Simulation summary

Calculations on a neutral Se vacancy in AgCd2AlSe4 (space group I-42m) (Se-rich) with r2SCAN+rVV10 yield a formation energy of 2.85 eV.
Calculations on Zn2GaSbO6 (space group R3, rhombohedral) with r²SCAN yield an electronic permittivity of 4.26, an ionic permittivity of 11.9, a refractive index of 2.06, a birefringence of 0.032, a reflectance below the gap of 0.120 and an electronic polarisability of 13.0 Å³ per formula unit.
Calculations on the (11-20) surface of MgHgTe2 (space group R3m) (ending in MgHgTe2 over MgHgTe2, from the bulk band edges) with r2SCAN+rVV10 yield a surface ionization energy of 5.39 eV.
With r2SCAN+rVV10, we obtain for Sb3SeBr4Cl3 (space group P3m1) an energy above hull of 58 meV/atom, a cohesive energy of 2.62 eV/atom, a density of 4.21 g/cm³ and a formation energy with spin-orbit coupling of -0.707 eV/atom.
With HSE, we obtain for Ca7GaTa32O88 (space group P1) a calculated band gap of 1.70 eV.
Calculations on Nd4Si2O7Se3 (space group I4_1/amd, tetragonal) with r²SCAN yield a rms displacement at 298 K (Se, c) of 0.096 Å and a rms displacement at 298 K (Se, perpendicular to c) of 0.098 Å.
With r2SCAN+rVV10, we obtain for NiZrSnSe3 (space group Cmcm, orthorhombic) a permittivity at 633 nm (ε1) of 8.6 and a permittivity at 633 nm (ε2) of 22.
Calculations on PdCu3Ga3 (space group P6_3/m, hexagonal) with r²SCAN yield a reflectance (450 nm) of 61 %, a reflectance (550 nm) of 57 %, a reflectance (633 nm) of 55 % and a reflectance (650 nm) of 56 %.
With r²SCAN, we obtain for MgNi2Sn4 (space group R-3m, rhombohedral) a quadrupole coupling size (Ni) of 1.26 MHz and a highest NQR line (Ni) of 0.629 MHz.
Calculations on the (010) surface of Ga2SnSe4 (space group Cccm, orthorhombic) (terminated by a half-occupied layer of Sn, with Se beneath, from the bulk band edges) with r2SCAN+rVV10 yield a surface electron affinity of 3.60 eV.
Calculations on PdUSe6 (space group P-1, triclinic) with r2SCAN+rVV10 yield a magnetic moment of 0.00 μB/atom.
With r²SCAN, we obtain for CsF2 (space group I4/mmm, tetragonal) an electron density of states mass of 20 m_e, an effective density of conduction states at 300 K of 2.2e+21 per cm³, a hole mass of 17 m_e, a hole density of states mass of 21 m_e, an effective density of valence states at 300 K of 2.4e+21 per cm³ and a distance to the next valence band of its spin of 0.00 eV.
Calculations on Sc3Mg2Pt3 (space group P63/mcm) with r²SCAN yield an interband ε2 (0.5 eV) of 59, an interband ε2 (0.75 eV) of 60, an interband ε2 (1 eV) of 43, an interband ε2 (1.25 eV) of 37, an interband ε2 (1.5 eV) of 27 and an interband ε2 (2 eV) of 14.
With r²SCAN, we obtain for CuInZrSe3 (space group P2_1/m, monoclinic) an electron density of states mass of 1.1 m_e, an effective density of conduction states at 300 K of 2.8e+19 per cm³, a distance to the next conduction band of 0.11 eV, a hole mass of 1.1 m_e, a hole density of states mass of 2.7 m_e and an effective density of valence states at 300 K of 1.1e+20 per cm³.
Calculations on a magnesium atom occupying an indium lattice site in indium gallium zinc oxide (space group R3m, rhombohedral) with r2SCAN with HSE06 band edges yield a transition level above valence band (0/-1) of 0.60 eV and a transition level below conduction band (0/-1) of 2.40 eV.
Calculations on Heusler Ru2MnGa with r²SCAN yield a mean Bader basin volume (Ru) of 16.1 Å³, a mean Bader basin volume (Mn) of 9.8 Å³ and a mean Bader basin volume (Ga) of 11.0 Å³.
With SevenNet-0 (machine-learned potential), we obtain for TiAuIn (space group Cmcm, orthorhombic) a shear modulus (Hill average) of 19.93 GPa, a Young's modulus (Hill average) of 56.66 GPa, a Poisson's ratio (Hill average) of 0.422, a longitudinal speed of sound in a polycrystal of 3.702 km/s, a transverse speed of sound in a polycrystal of 1.361 km/s and an elastic Debye temperature of 173.9 K.
With r2SCAN+rVV10 shifted to the HSE06 gap, we obtain for WOBr4 (space group I4) a calculated onset above band gap of 0.00 eV, an onset of direct absorption at 10 per μm of 1.96 eV, a direct absorption at 589 nm of 17 per μm and an efficiency of an ideal solar cell 0.5 μm thick by direct absorption of 26.8 %.
Calculations on a carbon atom occupying a nitrogen lattice site in Sr5Mo2N7 (space group P-1, triclinic) (Wyckoff site 2i, x = 0.03, y = 0.55, z = 0.82) with r2SCAN with HSE06 band edges yield a zero phonon line (hole capture at charge -1) of 1.05 eV, a relaxation energy (hole capture at charge -1) of 0.43 eV, a mean phonon energy (hole capture at charge -1) of 72 meV, a lower bound on the Huang Rhys factor (hole capture at charge -1) of 6.1, a classical barrier to nonradiative capture (hole capture at charge -1) of 0.22 eV and an emission peak if radiative (hole capture at charge -1) of 0.61 eV.
Calculations on Ca5CrN5 (space group C2/m) with r²SCAN yield a field gradient Vzz (Cr) of 0.62 ×10²¹ V/m², a field gradient's asymmetry (Cr) of 0.97, a quadrupole coupling size (Cr) of 2.25 MHz and a highest NQR line (Cr) of 1.29 MHz.
As measured, unstrained NbS2 (3-layer polytype, R3m) has a highest zone-centre phonon of 450 cm⁻¹ (Raman spectroscopy). With optB88-vdW, we obtain for 3R-NbS2 (space group R3m) (+1.5% shear strain between [11-20] and [1-100]) (remark: without LO-TO splitting) a highest zone-center phonon of 376 cm-1.
With PBEsol+DMFT, we obtain for the (110) surface of MnPt4Ni5 (space group P4/m, tetragonal) (8.4 Å thick layer) a largest lasting moment of a d shell in the paramagnet of 3.834 μB and a largest instantaneous moment of a d shell of 3.950 μB.
With r2SCAN+rVV10, we obtain for CrNb2S6 (space group C2/m) a layer net moment of 2.5 μB per formula unit, a layer thickness between outermost nuclei of 2.96 Å, a layer strain when freed of 0.0 %, a layer spacing in the crystal of 6.00 Å and a shortest contact between layers of 3.61 Å.
Calculations on a nitrogen atom occupying a sulfur lattice site in PrHo3S6 (space group P2_1/m, monoclinic) (lattice site 2e (0.39, 0.25, 0.56), growth environment where the defect forms most readily) with r2SCAN with HSE06 band edges (remark: further charges may be stable) yield a formation energy with Fermi level at valence band top (charge +1) of 2.86 eV, a formation energy with Fermi level at valence band top (charge 0) of 2.17 eV and a formation energy with Fermi level at valence band top (charge -1) of 2.37 eV.